Simulation summary

We ran r2SCAN+rVV10 on ScBaTe2F [P4/mmm] and found that its bandgap pressure coefficient αP is -22.6 meV/GPa, its theoretical change in band gap per unit volumetric strain is 1.26 eV, its theoretical change in the smallest direct energy gap per unit volumetric strain is 1.26 eV and its B is 55.9 GPa. When NiAs-type manganese selenide [P6_3/mmc] is calculated with DFT-r2SCAN, the bandgap pressure coefficient αP is -68.7 meV/GPa, the theoretical change in band gap per unit volumetric strain is 4.79 eV, the theoretical change in the smallest direct energy gap per unit volumetric strain is 2.58 eV, the log-log slope of magnetic moment versus volume is 0.24 and the B is 69.7 GPa. We ran DFT-r2SCAN on Ag3B5O9 [P212121] and found that its bandgap pressure coefficient αP is 21.8 meV/GPa, its theoretical change in band gap per unit volumetric strain is -1.74 eV, its theoretical change in the smallest direct energy gap per unit volumetric strain is -1.59 eV and its B is 79.7 GPa. When Zr7Cu4S16 [R3m] is calculated with DFT-r2SCAN, the bandgap pressure coefficient αP is -34.6 meV/GPa, the theoretical change in band gap per unit volumetric strain is 2.30 eV, the theoretical change in the smallest direct energy gap per unit volumetric strain is 2.30 eV and the B is 66.5 GPa. In experiments on Ca2SiO4 (P21/c), the bulk modulus is 103 GPa (powder). When beta-dicalcium silicate [P2_1/c] is calculated with DFT-r2SCAN, the bandgap pressure coefficient αP is 71.7 meV/GPa, the theoretical change in band gap per unit volumetric strain is -7.81 eV, the theoretical change in the smallest direct energy gap per unit volumetric strain is -7.81 eV and the B is 109 GPa. We ran DFT-r2SCAN on WYN3 [Cmcm] and found that its bandgap pressure coefficient αP is -8.1 meV/GPa, its theoretical change in band gap per unit volumetric strain is 1.23 eV, its theoretical change in the smallest direct energy gap per unit volumetric strain is 2.46 eV and its B is 152 GPa. When AlPt2Zr2Sb [I-42d] is calculated with DFT-r2SCAN, the bandgap pressure coefficient αP is 12.3 meV/GPa, the theoretical change in band gap per unit volumetric strain is -1.78 eV, the theoretical change in the smallest direct energy gap per unit volumetric strain is -1.78 eV and the B is 144 GPa. When bismuth tungstate [P4_2/mnm] is calculated with DFT-r2SCAN, the bandgap pressure coefficient αP is -25.5 meV/GPa, the theoretical change in band gap per unit volumetric strain is 3.86 eV, the theoretical change in the smallest direct energy gap per unit volumetric strain is 3.08 eV and the B is 152 GPa. When C12H10CoN2O6 [C2/c] is calculated with r2SCAN+rVV10, the bandgap pressure coefficient αP is -28.9 meV/GPa, the theoretical change in band gap per unit volumetric strain is 0.64 eV, the theoretical change in the smallest direct energy gap per unit volumetric strain is 0.66 eV, the log-log slope of magnetic moment versus volume is -0.02 and the B is 22.1 GPa. When Ag2SeF6 [P4_2/mnm] is calculated with DFT-r2SCAN, the bandgap pressure coefficient αP is -33.6 meV/GPa, the theoretical change in band gap per unit volumetric strain is 1.65 eV and the B is 49.2 GPa. Experimentally, Cd2Os2O7 (Fd-3m) has a bulk modulus of 190.4 GPa (pyrochlore, single crystal, 4 K, high-pressure single-crystal X-ray diffraction). When Cd2Os2O7 [Fd-3m] is calculated with DFT-r2SCAN, the bandgap pressure coefficient αP is -12.7 meV/GPa, the theoretical change in band gap per unit volumetric strain is 2.38 eV, the theoretical change in the smallest direct energy gap per unit volumetric strain is 1.72 eV, the log-log slope of magnetic moment versus volume is 0.15 and the B is 188 GPa. We ran r2SCAN+rVV10 on C12H17FN2O3 [P-1] and found that its bandgap pressure coefficient αP is -58.7 meV/GPa, its theoretical change in band gap per unit volumetric strain is 0.69 eV, its theoretical change in the smallest direct energy gap per unit volumetric strain is 0.69 eV and its B is 11.7 GPa. When AuNiAgF6 [P-31c] is calculated with r2SCAN+U, the bandgap pressure coefficient αP is -59.4 meV/GPa, the theoretical change in band gap per unit volumetric strain is 2.69 eV, the theoretical change in the smallest direct energy gap per unit volumetric strain is 2.69 eV, the log-log slope of magnetic moment versus volume is 0.34 and the B is 45.3 GPa. When PtN2S2 [C2/m] is calculated with r2SCAN+rVV10, the bandgap pressure coefficient αP is -68.2 meV/GPa, the theoretical change in band gap per unit volumetric strain is 0.97 eV, the theoretical change in the smallest direct energy gap per unit volumetric strain is 0.32 eV and the B is 14.3 GPa. When CaTiVO5 [C2/c] is calculated with r2SCAN+U, the bandgap pressure coefficient αP is 3.2 meV/GPa, the theoretical change in band gap per unit volumetric strain is -0.35 eV, the theoretical change in the smallest direct energy gap per unit volumetric strain is -0.66 eV, the log-log slope of magnetic moment versus volume is 0.19 and the B is 110 GPa. When HgFr2Cl4 [I4/mmm] is calculated with r2SCAN+rVV10, the bandgap pressure coefficient αP is -184 meV/GPa, the theoretical change in band gap per unit volumetric strain is 3.74 eV, the theoretical change in the smallest direct energy gap per unit volumetric strain is 0.41 eV and the B is 20.3 GPa.